First-principles data

BaPd₂Pt (space group R3̄m, rhombohedral); r2SCAN meta-GGA; interband ε2 (0.5 eV) 38; interband ε2 (0.75 eV) 28; interband ε2 (1 eV) 37; interband ε2 (1.25 eV) 32; interband ε2 (1.5 eV) 29; interband ε2 (2 eV) 20
Hg₆Te₅Se (space group Pm, monoclinic); DFT (PBEsol); energy of mixing from HgSe and HgTe in the R3m structure 6.677 meV/atom
MnRhSb (space group F-43m); r2SCAN with spin–orbit coupling; spin magnetisation 0.76 T; vs experiment: saturation moment per atom = 1.21 μB (C1_b half-Heusler)
Ca10AlTi8TaSi10O50 (space group P-1); r2SCAN meta-GGA; hole mass (at 12° from [110]) 1.9 m_e; hole mass (at 8° from [1−10]) 3.6 m_e
Fr₂MgSe₂ (space group Ibam, orthorhombic); r2SCAN+rVV10; electron density of states mass 0.23 m_e; effective density of conduction states at 300 K 2.8e+18 per cm³; distance to the next conduction band 1.59 eV; hole mass 1.5 m_e; hole density of states mass 1.4 m_e; effective density of valence states at 300 K 4.4e+19 per cm³
Zr6FeSi2 (space group P31m); r2SCAN meta-GGA; lattice constant a 7.543 Å; lattice constant c 3.503 Å
H₂BOF₃ (space group P2₁/c, monoclinic); r2SCAN+rVV10; shear modulus 12.4 GPa; Young's modulus 29.7 GPa; Poisson ratio 0.20; density 2.21 g/cm³; hydrostatic bulk modulus 16.0 GPa; universal anisotropy index 2.1
Zn₅S₂Se₃ (space group Imm2, orthorhombic), [010] axis strained uniaxially by -2.4%; HSE06 hybrid DFT; calculated band gap 2.69 eV; vs experiment: ZnS0.4Se0.6 (alloy, F-43m): band gap = 2.83 eV (film, optical transmittance)